Computed values

Task: estimate the DFT-r2SCAN result for NbNiSi$_2$ in P4/nmm, No. 129.
Answer: lattice parameter a 3.558 Å, c-axis lattice parameter 8.678 Å, mass per unit volume 6.282 g/cm³ and mean NN distance 2.444 Å

Q: What does optB86b-vdW give for Pd$_2$In$_3$ in P$\bar{3}$m1, No. 164?
A: The lattice parameter a is 4.557 Å and the c-axis lattice parameter is 5.582 Å.
In the lab, it shows a = 4.537, c = 5.508 Å.

Q: What does DFT-r2SCAN give for the point defect $\mathrm{Nb_{V}}$ (site 1 of 3) in V$_5$Al in C2/m, No. 12 (substitution level 1/20)?
A: The lattice parameter a is 4.352 Å, the unit-cell parameter b is 12.41 Å, the c-axis lattice parameter is 3.068 Å, the mean dopant-site bond length (CN = 8) is 2.663 Å and the volume change per atom is 1.756 %.

Q: What does DFT-r2SCAN give for Sc$_3$TiSn$_2$N$_2$ in P3m1, No. 156?
A: The lattice parameter a is 3.246 Å, the c-axis lattice parameter is 14.22 Å, the mass per unit volume is 5.733 g/cm³, the mean NN distance is 2.401 Å, the minimum first-shell distance around N is 2.156 Å and the longest N–neighbour distance in the first coordination sphere is 2.225 Å.

Task: estimate the DFT-PBEsol result for Nb6Fe7 in R-3m (at 8 GPa).
Answer: lattice parameter a 4.750 Å, c-axis lattice parameter 25.98 Å, mass per unit volume 9.304 g/cm³, mean NN distance 2.495 Å, minimum first-shell distance around Nb 2.570 Å and longest Nb–neighbour distance in the first coordination sphere 3.036 Å

Task: estimate the DFT-PBEsol result for Pd$_2$Te$_3$ in R$\bar{3}$c, No. 167.
Answer: lattice parameter a 7.134 Å and c-axis lattice parameter 16.09 Å

Q: What does DFT-r2SCAN give for Au$_3$SnSb$_2$ in Fmmm, No. 69?
A: The lattice parameter a is 5.690 Å, the unit-cell parameter b is 5.692 Å, the c-axis lattice parameter is 17.20 Å, the mass per unit volume is 11.36 g/cm³, the mean NN distance is 2.800 Å and the average bond length from Sb to its 6 closest atoms is 2.846 Å.

Task: estimate the rVV10 result for LiSe$_8$ in C2/m, No. 12.
Answer: lattice parameter a 11.27 Å, unit-cell parameter b 8.304 Å, c-axis lattice parameter 5.566 Å, mass per unit volume 4.465 g/cm³, mean NN distance 2.283 Å and β (conventional cell) 114.2 deg